Calculated properties

cubic NiLi6Cl8 (space group Fm-3m); r2SCAN+rVV10; density: 2.46 g/cm³; energy above competing phases: 1 meV/atom; cohesive energy: 3.60 eV/atom
hexagonal NbHfN2 (space group P-6m2); r2SCAN meta-GGA (remark: without LO-TO splitting); highest zone-center phonon frequency: 641 cm⁻¹
hexagonal cesium auride oxide (space group P6_3/mmc); r2SCAN+rVV10; formation energy: -0.87 eV per atom
orthorhombic Ni2BaP4 (space group Immm); r2SCAN, at 300 K with vibrations; volume at 300 K with vibrations by r2SCAN: 17.75 Å³ per atom
ScIn(PO4)2 (space group I-4m2); r2SCAN meta-GGA; density: 4.50 g/cm³; energy above competing phases: 17 meV/atom; cohesive energy: 5.68 eV/atom
Tl2PbCr2O8 (space group R-3m); r2SCAN+rVV10; net magnetic moment: 0.00 μB per atom
TiO(OH)2 (space group Ima2); r2SCAN+D4; net magnetic moment: 0.00 μB per atom
tetragonal ScCsF4 (space group P4/mmm); r2SCAN+rVV10; bulk modulus: 51 GPa
Ca2LaPd2 (space group R-3); r2SCAN meta-GGA; spin polarisation of the current, negative for the minority spin: 0.0 %; lowest plasma frequency of any direction: 1.85 eV; highest plasma frequency of any direction: 2.03 eV; resistivity times mean free path: 34.8 10⁻¹⁶ Ω m²; resistivity times mean free path, along the best axis: 32.7 10⁻¹⁶ Ω m²; resistivity times mean free path, along the worst axis: 36.0 10⁻¹⁶ Ω m²
rhombohedral NbCu3Se3S (space group R3m); r2SCAN meta-GGA; volume: 22.2 Å³ per atom
frankdicksonite (barium fluoride), under uniaxial strain of +3% in the [110] direction; PET-OMAD-S (machine-learned potential); energy relative to the unstrained cell: 3.160 meV/atom; uniaxial stress, positive in tension: 1.723 GPa
tetragonal sodium zinc antimonide (space group P4/nmm); DFT (PBEsol); coherence length without defects: 234 nm; product of λ and the phonons' mean square energy: 32 meV²; spread of the superconducting gap over the Fermi surface: 119 %; London penetration depth without defects: 160 nm; logarithmic mean energy of the phonons that couple: 2.2 meV
NbAlC (space group P4/nmm); DFT (PBEsol); density of states within about 0.2 eV of the Fermi level: 0.432 states/eV per atom
orthorhombic U2Tl2O7 (space group Imma); DFT (PBEsol); formation energy: -2.47 eV per atom
orthorhombic ZrBa2Te4 (space group Pbam); r2SCAN+rVV10; lowest optical vibration: -32 cm⁻¹; highest vibration at Γ, with the longitudinal shift: 211 cm⁻¹
PrMgPb6 (space group Fm-3m); r2SCAN meta-GGA; volume: 29.4 Å³ per atom
otavite (cadmium carbonate) (space group R-3c); PET-OMAD-S (machine-learned potential); elastic constant C44: 35.91 GPa; highest zone-centre vibration of the computed cell: 1378 cm⁻¹; Poisson's ratio (Hill average): 0.341; longitudinal speed of sound in a polycrystal: 5.431 km/s; transverse speed of sound in a polycrystal: 2.667 km/s; elastic Debye temperature: 395.8 K
c-boron nitride, biaxial ε_∥ = +2%, (001) plane; DFT (PBEsol); hole mass (harmonic mean over directions): 0.514 m_e; shear modulus (Hill average): 368.2 GPa; Young's modulus (Hill average): 814.5 GPa; energy relative to the unstrained cell: 12.44 meV/atom; mean in-plane stress, positive in tension: 16.57 GPa [observed: unstrained BN (cubic, F-43m): shear modulus = 409 GPa (isotropic average), Young's modulus = 890 GPa]
monoclinic AuLiI4 (space group P2_1/c); r2SCAN+D4; density-of-states mass of the electrons: 1.17 mₑ; electrons' least distance to the next band, among the states near their edge: 0.54 eV; electron mass in the lightest direction: 0.49 mₑ; electron mass in the heaviest direction: 3.05 mₑ; electrons' distance to the next band at their edge: 0.74 eV; density-of-states mass of the holes: 4.37 mₑ
monoclinic Y(CO3)(OH)·H2O (space group Cc); r2SCAN+rVV10; formation energy: -1.97 eV per atom
Ba2As (space group R-3m); DFT-LDA; density: 4.03 g/cm³; states at Fermi level: 0.74 per eV per atom
orthorhombic InMg2LiO4 (space group Cmmm); r2SCAN meta-GGA; calculated band gap: 3.90 eV
CsBrCl2 (space group R-3m); DD-r2SCANH with spin-orbit coupling; calculated band gap: 4.92 eV
orthorhombic PtYGe2 (space group Immm); r2SCAN meta-GGA; root-mean-square Fermi velocity: 5.60 10⁵ m/s
SnGeSi (space group C2/m), (001) surface, 10.6 Å film, hydrogen-capped; DFT (PBEsol); surface ionization energy: 4.65 eV
rhombohedral beryllium titanate (space group R-3c); HSE06 hybrid DFT; net magnetic moment: 0.00 μB per atom
tetragonal GaZn2PN4 (space group I-42m); r2SCAN meta-GGA; volume: 10.6 Å³ per atom
rhombohedral antimony selenide, 2D form, layer number N = 1; DFT-LDA; surface ionization energy: 5.45 eV [observed: Sb2Se3 (orthorhombic, Pbnm setting, Pnma): surface ionisation energy = 5.13 eV ((100) face, XPS valence band edge and secondary electron cut-off)]
trigonal HgCa2N (space group P-3m1); DFT (PBEsol); net magnetic moment: 0.00 μB per atom
cubic NbBa2TlO6 (space group Fm-3m); HSE06 hybrid DFT; calculated band gap: 3.82 eV
cubic tantalum carbide, under 2 GPa; PET-OMAD-S (machine-learned potential) (remark: without LO-TO splitting); highest zone-center phonon frequency: 570 cm⁻¹
tetragonal Al4Pt (space group I4/mmm); EAM (force field); shear modulus (Hill average): 39.70 GPa; Young's modulus (Hill average): 105.6 GPa; elastic constant C11: 179.5 GPa; elastic constant C12: 75.93 GPa; elastic constant C13: 79.96 GPa; elastic constant C33: 119.3 GPa